Task: estimate the DFT (PBEsol) result for the (10-10) surface plane of IrPd2Te6 (P-31m) (18.5 Å thick film).
Answer: density of states within about 0.2 eV of the Fermi level 0.533 states/eV per atom

Q: What does DFT (r2SCAN) give for Ba8SrIn2 (Imm2)?
A: The formation energy is -0.18 eV per atom.

Q: What does r2SCAN with HSE06 band edges give for interstitial Zr in HfZr3O8 (I-42m) (remark: further charges may be stable)?
A: The transition level above valence band (+4/+2) is 3.63 eV, the transition level below conduction band (+4/+2) is 2.20 eV, the transition level above valence band (+2/+1) is 4.07 eV, the transition level below conduction band (+2/+1) is 1.76 eV, the transition level above valence band (+1/0) is 4.24 eV and the transition level below conduction band (+1/0) is 1.58 eV.

Task: estimate the GAM result for ordered ZnS0.25Se0.5Te0.25 (P-4m2).
Answer: elastic constant C33 67.87 GPa, elastic constant C44 33.62 GPa, Poisson's ratio (Hill average) 0.266, longitudinal speed of sound in a polycrystal 4.122 km/s, transverse speed of sound in a polycrystal 2.329 km/s and elastic Debye temperature 262.9 K

Task: estimate the DFT (r2SCAN) result for Sr4InO5 (I4).
Answer: daylight through a 10 nm film 95 %, width of hyperbolic range 1.13 eV and mean interband ε2 from 800 to 2500 nm 0.00

Task: estimate the DFT (r2SCAN) result for Sr4IrGa3 (Pmm2).
Answer: plasma frequency 2.55 eV, rms Fermi velocity 3.52 ×10⁵ m/s, resistivity times mean free path 28.1 ×10⁻¹⁶ Ω m², lowest plasma frequency 2.04 eV, highest plasma frequency 3.01 eV and resistivity times mean free path along best axis 21.8 ×10⁻¹⁶ Ω m²

Q: What does r2SCAN+rVV10 give for RbTl2AuO2 (Pnnm)?
A: The energy above hull is 89 meV/atom, the cohesive energy is 3.27 eV/atom, the density is 8.44 g/cm³ and the formation energy with spin-orbit coupling is -0.722 eV/atom.

Q: What does SevenNet-l3i5 (machine-learned potential) give for ZrPd2Cu (I4/mmm) ((110) in-plane biaxial strain of -4.5%, no out-of-plane cell relaxation)?
A: The energy relative to the unstrained cell is 76.99 meV/atom and the mean in-plane stress, positive in tension is -18.40 GPa.

Task: estimate the r2SCAN0 result for rocksalt chromium nitride (Fm-3m).
Answer: isotropic shear modulus 226 GPa, isotropic Young's modulus 538 GPa, isotropic Poisson's ratio 0.189, elastic constant C11 661 GPa, elastic constant C12 102 GPa and elastic constant C13 102 GPa
Measurements on CrN (Fm-3m) find a Young's modulus of 400 GPa (298 K). Measurements on CrN (Fm-3m) find a Poisson's ratio of 0.22 (film) and a C11 of 540 GPa (film, X-ray diffraction strain analysis of a polycrystalline coating).

Task: estimate the DFT (r2SCAN) result for V6RuSi (Pm-3).
Answer: electrons per atom (filled shells, V 3d) 4.0, band centre from the Fermi level (filled shells, V 3d) -1.81 eV, electrons per atom (filled shells, Ru 4d) 7.3, band centre from the Fermi level (filled shells, Ru 4d) -3.20 eV, electrons per atom (filled shells, Si 3p) 3.1 and band centre from the Fermi level (filled shells, Si 3p) -3.92 eV

Q: What does hybrid DFT (HSE06) give for Sr2Ag2US6 (C2/m)?
A: The calculated band gap is 1.55 eV.

Q: What does r2SCAN+rVV10 give for the (10-14) surface plane of ordered Ta0.5Nb0.5C (R-3m)?
A: The work function is 3.70 eV.

Q: What does hybrid DFT (HSE06) give for the (100) surface plane of lanthanum copper oxysulfide (P4/nmm) (LaCuOS termination above LaCuOS, from the bulk band edges)?
A: The surface ionization energy is 4.33 eV.

Task: estimate the DFT (r2SCAN) result for Pt2TiGa (Pmmn).
Answer: quadrupole coupling size (Ga) 11.2 MHz and highest NQR line (Ga) 5.58 MHz

Task: estimate the DFT (r2SCAN) result for SrAu2ZnGe (Imm2).
Answer: interband ε2 (3 eV) 10 and interband ε2 (5 eV) 5.0

Q: What does MS0 give for substitutional germanium on the silicon site in β-potassium silanide (1/8 substitution) (remark: doubtful: it includes the strain energy of another functional's geometry)?
A: The substitution energy is 0.05 eV.

Q: What does r2SCAN+rVV10 give for Ba2Ca3Sb4 (P21/c)?
A: The energy above hull is 0.0 meV/atom, the cohesive energy is 3.74 eV/atom, the density is 4.82 g/cm³ and the formation energy with spin-orbit coupling is -1.269 eV/atom.

Q: What does DFT (r2SCAN) give for the (11-20) surface plane of Ni2Ga2Ge (P-3m1) (NM calculation)?
A: The surface energy is 1.03 J/m².

Task: estimate the hybrid DFT (HSE06) result for La2Bi4O9 (C2).
Answer: calculated band gap 2.46 eV

Q: What does r2SCAN+rVV10 give for BaZnSn2Se6 (C2/c)?
A: The volume is 29.5 Å³ per atom.

Q: What does DFT (r2SCAN) give for Ba3Pd4As4 (Pmmm)?
A: The nearest neighbours (Pd–As) is 2.51 Å, the nearest neighbours (Ba–Pd) is 3.36 Å and the nearest neighbours (Ba–As) is 3.39 Å.

Q: What does DFT (r2SCAN) give for MgHg2Te3 (Imm2) (at 4 GPa)?
A: The calculated band gap is 0.85 eV.

Task: estimate the r2SCAN with spin–orbit coupling result for p-type conduction in La5YN6 (C2/m) (remark: The undoped crystal's own electrons and holes change the coefficient by 10 μV/K or more up to 10¹⁸ per cm³ at 300 K, up to 10²⁰ at 600 K and up to 10²⁰ at 900 K, and the second set's often at heavier doping and lower temperature too. Those values, of which some even have their sign reversed, hang on the gap, and on giving electrons and holes the same relaxation time. r2SCAN usually makes a gap too narrow. HSE06 gives these bands a gap of 0.74 eV).
Answer: Seebeck coefficient at 300 K (doping 1e+18 per cm³) 404 μV/K, Seebeck coefficient at 300 K (doping 1e+19 per cm³) 342 μV/K, Seebeck coefficient at 300 K (doping 1e+20 per cm³) 192 μV/K and Seebeck coefficient at 300 K (doping 1e+21 per cm³) 87 μV/K

Q: What does r2SCAN+rVV10 give for I41/a SrMoO4(001) on F-43m ZnS(100)?
A: The work of separation is 0.82 J/m², the shortest distance across is 2.16 Å and the interface dipole is -1.00 eV.